Simulation summary

When tetragonal ZnMg2Y3 in P4/mmm is calculated with DFT-r2SCAN, the μ_0M_s is 0.020 T and the spin polarisation P(E_F) is 4 %.
We ran DFT-r2SCAN on tetragonal MgScY2 in P4mm and found that its μ_0M_s is 0.007 T and its spin polarisation P(E_F) is -7 %.
We ran DFT-r2SCAN on tetragonal Zn5Ir2Ni in I4/mmm and found that its μ_0M_s is 0.026 T and its spin polarisation P(E_F) is -5 %.
When La2NiCoO6 in R-3 is calculated with r²SCAN+U, the μ_0M_s is 0.31 T.
When ZrCrFe in C2/m is calculated with DFT-r2SCAN, the μ_0M_s is 0.45 T and the spin polarisation P(E_F) is 26 %.
In the lab, Pd3Fe (Pm-3m) shows a saturation moment per atom of 1.09 μB (experimental moment per formula unit). We ran DFT-r2SCAN on L12 Pd3Fe and found that its μ_0M_s is 0.90 T and its spin polarisation P(E_F) is -48 %.
When monoclinic CuBiKCl6 in C2 is calculated with r²SCAN+rVV10, the μ_0M_s is 0.045 T.
When Ni3Ir in Cmmm is calculated with DFT-r2SCAN, the μ_0M_s is 0.63 T and the spin polarisation P(E_F) is -50 %.
We ran DFT-r2SCAN on monoclinic NiCo7Fe2 in C2/m and found that its μ_0M_s is 2.03 T and its spin polarisation P(E_F) is -69 %.
When triclinic W3FeCeO12 in P-1 is calculated with r²SCAN+U, the μ_0M_s is 0.051 T.
In experiments on Fe3Gd (R-3m), the saturation moment per atom is 0.468 μB. When PuNi3-type Fe3Gd is calculated with DFT-r2SCAN, the μ_0M_s is 0.11 T and the spin polarisation P(E_F) is 54 %.
We ran DFT-r2SCAN on orthorhombic Mn3Cr3B8 in Pmm2 and found that its μ_0M_s is 0.86 T and its spin polarisation P(E_F) is 11 %.
When trigonal PuYTlCl6 in P-31c is calculated with r²SCAN+U, the μ_0M_s is 0.23 T.
When monoclinic FeLi7N4 in P2_1/m is calculated with DFT-r2SCAN, the μ_0M_s is 0.33 T and the spin polarisation P(E_F) is 100 %.
When triclinic C22H32N2NiO10 in P1 is calculated with r²SCAN+rVV10, the μ_0M_s is 0.042 T.
We ran DFT-r2SCAN on orthorhombic MnCa3N4 in Pnma and found that its μ_0M_s is 0.11 T and its spin polarisation P(E_F) is 100 %.
When monoclinic MoAg3I2Cl6 in C2/m is calculated with r²SCAN+U+rVV10, the μ_0M_s is 0.037 T and the spin polarisation P(E_F) is 95 %.
We ran r²SCAN+rVV10 on rhombohedral AlCuCaSr in R3m and found that its μ_0M_s is 0.026 T and its spin polarisation P(E_F) is 17 %.
When trigonal HgCu2Rb3F9 in P-3m1 is calculated with DFT-r2SCAN, the μ_0M_s is 0.10 T and the spin polarisation P(E_F) is -100 %.
We ran r²SCAN+rVV10 on Rb3La3US8 in R-3m and found that its μ_0M_s is 0.049 T.
When Li6CuB4O10 in P-1 is calculated with DFT-r2SCAN, the μ_0M_s is 0.059 T.
When orthorhombic CuPtNi2 in Cmmm is calculated with DFT-r2SCAN, the μ_0M_s is 0.35 T and the spin polarisation P(E_F) is -55 %.
When monoclinic Ga2Hg2Br7 in Cm is calculated with r²SCAN+rVV10, the μ_0M_s is 0.014 T and the spin polarisation P(E_F) is -20 %.
When trigonal VCrKCl6 in P-31c is calculated with r²SCAN+U+rVV10, the μ_0M_s is 0.30 T.
We ran r²SCAN+rVV10 on AgCu2PdCl6 in R-3 and found that its μ_0M_s is 0.056 T and its spin polarisation P(E_F) is 100 %.
We ran r²SCAN+U on monoclinic RhNiO4 in P2/m and found that its μ_0M_s is 0.053 T and its spin polarisation P(E_F) is 8 %.
We ran DFT-r2SCAN on triclinic Pd2Rh2Ni5 in P-1 and found that its μ_0M_s is 0.71 T and its spin polarisation P(E_F) is -66 %.
When tetragonal Al3MgSc12 in P4/mmm is calculated with DFT-r2SCAN, the μ_0M_s is 0.22 T and the spin polarisation P(E_F) is 53 %.
We ran r²SCAN+rVV10 on trigonal Nb2Se3 in P3m1 and found that its μ_0M_s is 0.018 T and its spin polarisation P(E_F) is 28 %.
When tetragonal CoBaSi in P4/nmm is calculated with r²SCAN+rVV10, the μ_0M_s is 0.054 T and the spin polarisation P(E_F) is -44 %.
We ran r²SCAN+U on orthorhombic WBiO4 in Cmcm and found that its μ_0M_s is 0.14 T and its spin polarisation P(E_F) is 100 %.
When trigonal GaNiFe in P3m1 is calculated with DFT-r2SCAN, the μ_0M_s is 0.97 T and the spin polarisation P(E_F) is -31 %.